Ionization energy
- arsenic (As): 9.79 eV
- hydrogen (H): 13.60 eV
- neptunium (Np): 6.27 eV
- yttrium (Y): 6.22 eV
- bismuth (Bi): 7.29 eV
- potassium (K): 4.34 eV